r2SCAN with spin–orbit coupling predicts that intermetallic Nb3WFe8 (P3m1, no. 156) has a spin-only magnetisation of 1.35 T. r2SCAN with spin–orbit coupling gives Ti2MnCo9 (R3m) a spin-only magnetisation of 1.23 T. r2SCAN with spin–orbit coupling predicts that Mn3Fe (Cmcm) has a spin-only magnetisation of 1.14 T. r2SCAN with spin–orbit coupling gives intermetallic Hf2ZrTaCo8 (R3m, no. 160) a spin-only magnetisation of 0.64 T. r2SCAN with spin–orbit coupling predicts that intermetallic Co3Pd4 (C2/m, no. 12) has a spin-only magnetisation of 0.92 T. r2SCAN with spin–orbit coupling predicts that HfFe4B2 (hafnium iron boride) (P42/mnm, no. 136) has a spin-only magnetisation of 1.29 T. r2SCAN with spin–orbit coupling predicts that intermetallic FeNi2Zn (I4/mmm, no. 139) has a spin-only magnetisation of 1.05 T. r2SCAN with spin–orbit coupling gives MnTi2S6 (P-3m1) a spin-only magnetisation of 0.21 T. r2SCAN with spin–orbit coupling gives intermetallic Sc4Co3Au (P4/mmm, no. 123) a spin-only magnetisation of 0.18 T. r2SCAN with spin–orbit coupling gives Ni2Pt (C2/m) a spin-only magnetisation of 0.62 T. r2SCAN with spin–orbit coupling gives Rb2CrBr2Cl2 (Cmce, no. 64) a spin-only magnetisation of 0.22 T. r2SCAN with spin–orbit coupling gives TiMnB (P-62m) a spin-only magnetisation of 0.60 T. r2SCAN with spin–orbit coupling predicts that intermetallic NiPd2Cu (R-3m, no. 166) has a spin-only magnetisation of 0.28 T. r2SCAN with spin–orbit coupling gives CsPbVBr6 (cesium lead vanadium bromide) (C2, no. 5) a spin-only magnetisation of 0.07 T. r2SCAN with spin–orbit coupling predicts that LaTiF6 (lanthanum titanium fluoride) (Immm, no. 71) has a spin-only magnetisation of 0.07 T. r2SCAN with spin–orbit coupling predicts that CeMnNi4 (F-43m) has a spin-only magnetisation of 0.71 T. Experiment gives it a saturation moment per atom of 0.8233 μB (cubic MgCu4Sn-type, 2 K, magnetization).